- SrGe2P2 [No. 105]: r2SCAN electron effective mass m* 0.42 mₑ
- Cu2ZnSnSeS3 [No. 1]: r2SCAN shifted to the HSE06 gap calculated blueshift of the absorption onset from the bandgap 0.05 eV, photon energy hν at the 10 per micron onset of direct absorption 2.05 eV, α at 589 nm (direct transitions only) 11 per μm, ideal solar conversion efficiency of a 0.5 micron thick PV cell without phonon-assisted absorption 31.7 %
- Nd3SnN (neodymium tin nitride) [No. 221]: PBEsol cell volume per atom 23.0 Å^3/atom
- interface between TiIr3 and 4H-SiC(000-1): r2SCAN with HSE06 band edges (remark: this method failed its lab check) Schottky barrier Φ_n 1.66 eV, Schottky barrier Φ_p 1.48 eV
- La2Zn6Ge3 (lanthanum zinc germanide) [No. 189]: r2SCAN net magnetic moment μ 0.00 μB per atom
- BaSr2MnS4 (barium strontium manganese sulfide) [No. 63]: r2SCAN+rVV10 shear modulus 25.6 GPa, modulus of elasticity 65.7 GPa, Poisson's ratio σ 0.28, crystal density 3.85 g/cc, bulk modulus B 49.9 GPa, A^U 0.57
- SrInP (strontium indium phosphide), (100) surface slab, around 7 Å in thickness, indices relative to the ordered structure's axes, outermost Sr exchanged for Ca: WC (remark: doubtful) near-Fermi-level density of states (DOS, window half-width ≈ 0.2 eV) 0.365 states/eV per atom
- Chevrel-phase Mo3S4, +4.5% [11-20]/[0001] shear strain: HSE06 calculated band gap 0.00 eV; vs lab value: unstrained Mo3S4 (Mo6PbS8 type, R-3): band gap = 0 eV (a metal, no gap)
- Na4WO5 (sodium tungsten oxide) [No. 2]: r2SCAN heat of formation -2.18 eV/atom
- fluorite-type Al2Cu [No. 225]: PET-OMAD-S (machine-learned potential) Debye temperature from elastic constants 475.6 K; vs lab value: Al2Cu (I4/mcm): Debye temperature = 402 K (single crystal, from elastic constants, pulse-echo-overlap elastic constants at 4.2 K)
- hexagonal vanadium diboride: LDA near-Fermi-level density of states (DOS, window half-width ≈ 0.2 eV) 0.384 states/eV per atom, avg. Fermi velocity v_F 5.158 10⁵ m/s, isotropic shear modulus μ (Hill approximation) 267.8 GPa, Hill-averaged Young's modulus 626.3 GPa, elastic tensor component C11 742.5 GPa, elastic tensor component C12 132.7 GPa; vs lab value: Young's modulus = 510 GPa
- iron palladium [No. 70]: SevenNet-l3i5 (machine-learned potential) cell volume per atom 13.8 Å^3/atom